First-principles data

With r2SCAN meta-GGA, we obtain for Sr2ZnZrS5 in Cmc21 a hole mass (along c) of 0.71 m_e, a hole mass (along a) of 1.1 m_e and a hole mass (along b) of 1.7 m_e.
With r2SCAN meta-GGA, we obtain for Ir2Pb3 in P-3m1 a density of 14.94 g/cm³, a mean distance to the nearest neighbour of 2.857 Å, a lattice constant a of 4.600 Å, a lattice constant c of 6.099 Å and a mean distance from Pb to its 6 nearest neighbours of 2.944 Å.
Calculations on SrAu3Ge in P4/nmm with r2SCAN meta-GGA yield a bulk modulus of 80 GPa.
Calculations on vaterite-type YBO3 in C2/c with HSE06 hybrid DFT yield a calculated band gap of 7.2 eV.
With TM, we obtain for MgPbC4N4S4 in I-4 (lattice parameters set to MgHgC4N4S4 values) (remark: doubtful: it relaxed to a cell whose proportions differ from the given one's by over 8%) a calculated band gap of 2.3 eV.
Calculations on La2NbIr4Ge3 in P-4m2 with r2SCAN meta-GGA yield a field gradient Vzz (La) of 6.29 ×10²¹ V/m², a quadrupole coupling size (La) of 31.3 MHz, a highest NQR line (La) of 6.69 MHz, a field gradient Vzz (Nb) of 3.29 ×10²¹ V/m² and a field gradient's asymmetry (Nb) of 0.00.
With HSE06+D3(BJ), we obtain for C2H4N4 in P21/c (at a pressure of 0.5 GPa) a volume of 10 Å³/atom. Measurements on C2H4N4 (P21/c) at ambient pressure find a volume of 10.49 Å³/atom (diffraction).
With r2SCAN meta-GGA, we obtain for a (100)-oriented surface of SnGeO4 in Cmmm (top layer O, then SnGeO2) a filled surface states above valence top of 0.42 eV and a tensile surface stress averaged over directions of 1.2 N/m.
Calculations on Ga4BAs5 in R3m (under uniaxial strain of -1% in the [11-20] direction) with DFT (PBEsol) yield a lowest optical phonon at the zone centre (negative if imaginary) of 45.04 cm⁻¹.
With DFT (PBEsol), we obtain for PtZnAg2 in P-6m2 a lowest optical phonon at the zone centre (negative if imaginary) of 50.03 cm⁻¹, a resistivity from phonons at 300 K (in the basal plane) of 4.435 μΩ cm, a resistivity from phonons at 300 K (along c) of 7.833 μΩ cm, an electron-phonon coupling constant λ of 0.220 and an electrons' mean free path at 300 K of 19.79 nm.
With vdW-DF-C09, we obtain for MgZnO2 in P-4m2 (-1% biaxial strain in the (001) plane) an energy relative to the unstrained cell of 0.763 meV/atom and a mean in-plane stress, positive in tension of -1.042 GPa.
With r2SCAN+SOC, we obtain for a (11-20)-oriented surface of TaNbInC in P-6m2 (6.3-Å-thick slab) a work function of 3.8 eV.
With r2SCAN+rVV10, we obtain for a Ru5Si3(010) (Pbam)/Si3Ge(112) (P-4m2) [diamond structure (110)] junction a shortest distance across of 2.24 Å and an interface dipole of -0.314 eV.
With r2SCAN+rVV10, we obtain for TlSbO3 in P-31c a gap slope with pressure of -199 meV/GPa, a calculated gap slope with log volume of 5.10 eV, a calculated least direct gap slope with log volume of 5.39 eV and a hydrostatic bulk modulus of 25.7 GPa.
With r2SCAN+U, we obtain for SrSnVF6 in P-31c a site moments (V) of 2.28 μB.
Calculations on CoAl4 in I4/mmm with PBEsol+DMFT yield a largest lasting moment of a d shell in the paramagnet of 0.142 μB, a largest instantaneous moment of a d shell of 1.296 μB and a mass enhancement of the quasiparticles of 1.181.
Calculations on Sr3Zn2P4 in C2/m (at 300 kelvin) with r2SCAN meta-GGA yield a lattice thermal conductivity (a) of 3.1 W/(m K), a lattice thermal conductivity (b) of 4.0 W/(m K) and a lattice thermal conductivity (c) of 2.8 W/(m K).
With HSE06 hybrid DFT, we obtain for free holes in TbMoO4Cl in C2/m a Seebeck coefficient at 300 K (doping 1e+18 per cm³) of 716 μV/K, a Seebeck coefficient at 300 K (doping 1e+19 per cm³) of 518 μV/K, a Seebeck coefficient at 300 K (doping 1e+20 per cm³) of 318 μV/K and a Seebeck coefficient at 300 K (doping 1e+21 per cm³) of 108 μV/K.
With r2SCAN+SOC, we obtain for Ga substituting for Cu (site 2 of 3) in eta2-AlCu in C2/m (6.67% Ga) a density of states within about 0.4 eV of the Fermi level of 0.212 states/eV per atom.
Calculations on TaNiRuPd in Pmmm with r2SCAN meta-GGA yield a unscreened plasma energy of free electrons of 4.11 eV, a least unscreened plasma energy over polarisations of 3.56 eV, a lowest plasmon of 9.33 eV, a sunlight absorbed by an opaque piece of 38 %, a daylight through a 10 nm film of 9 % and a width of hyperbolic range of 0.00 eV.
With r2SCAN meta-GGA, we obtain for Na2PuSnS4 in P2/m a magnetic moment of 0.0 μB/atom.
With r2SCAN meta-GGA, we obtain for Sc2Pt9Bi in P4/mmm an absorption of a small sphere in water (400 to 700 nm) of 8.2 μm²/μm³ and an absorption of a small sphere in water (700 to 1350 nm) of 3.3 μm²/μm³.
With r2SCAN meta-GGA, we obtain for Mg6SeS5 in C2/m a band gap's slope at 300 K (by thermal expansion) of -0.13 meV/K, a band gap's zero point shift (by thermal expansion) of -21 meV and a band gap's shift at 300 K (by thermal expansion) of -45 meV.
With rev-vdW-DF2, we obtain for TaW3S7Te in P3m1 (+3% [11-20] uniaxial strain, lateral dimensions fixed) a density of states within about 0.4 eV of the Fermi level of 0.212 states/eV per atom, an energy relative to the unstrained cell of 10.43 meV/atom and a uniaxial stress, positive in tension of 5.736 GPa.
With r2SCAN meta-GGA, we obtain for LaCrS3 in R-3 a density of 4.700 g/cm³, a mean distance to the nearest neighbour of 2.488 Å, a lattice constant a of 6.785 Å, a lattice constant c of 15.26 Å and a mean distance from the S site to its 2 nearest neighbours of 2.402 Å. As measured, LaCrS3 (triclinic) has a density of 4.24 g/cm³ (single crystal, X-ray density).
Calculations on BaZr4(AsO4)6 in R-3 with r2SCAN meta-GGA yield a bulk over shear modulus of 1.30, a longitudinal sound speed of 4.97 km/s, a transverse sound speed of 3.06 km/s, a mean sound speed of 3.38 km/s, a Debye temperature of 397 K and a minimum lattice thermal conductivity of 0.96 W/(m K).
With r2SCAN+U, we obtain for MgMnSbO6 in P-31c (at 600 kelvin) (remark: metallic, and in good metals electrons carry most of the heat; the lattice part leaves out scattering by electrons, so may be too high) a lattice thermal conductivity within one 100 nm grain (a) of 2.5 W/(m K), a lattice thermal conductivity within one 100 nm grain (b) of 2.5 W/(m K) and a lattice thermal conductivity within one 100 nm grain (c) of 1.7 W/(m K).
With r2SCAN+rVV10, we obtain for Zn0.62W0.2Ga0.18O1.49 glass (remark: a learned potential made the glass; this method failed its lab check; its conductivities tend to be low) a Allen-Feldman thermal conductivity at 300 K of 0.625 W/(m K) and a thermal diffusivity at 300 K of 0.254 mm²/s.
Calculations on Ag2HgSnSe2S2 in C2 with G0W0 with spin-orbit coupling yield a calculated band gap of 0.6 eV.
Calculations on Rb2BaNpTe4 in P2/m with r2SCAN+rVV10 yield a magnetic moment of 0.0 μB/atom.
With r2SCAN meta-GGA, we obtain for hcp Zn in P63/mmc a resistivity times mean free path along worst axis of 11.5 ×10⁻¹⁶ Ω m².
Calculations on W2MnRh9 in P4/mmm with r2SCAN meta-GGA yield a nearest neighbours (W–Rh) of 2.62 Å, a nearest neighbours (Rh–Rh) of 2.68 Å and a nearest neighbours (Mn–Rh) of 2.71 Å.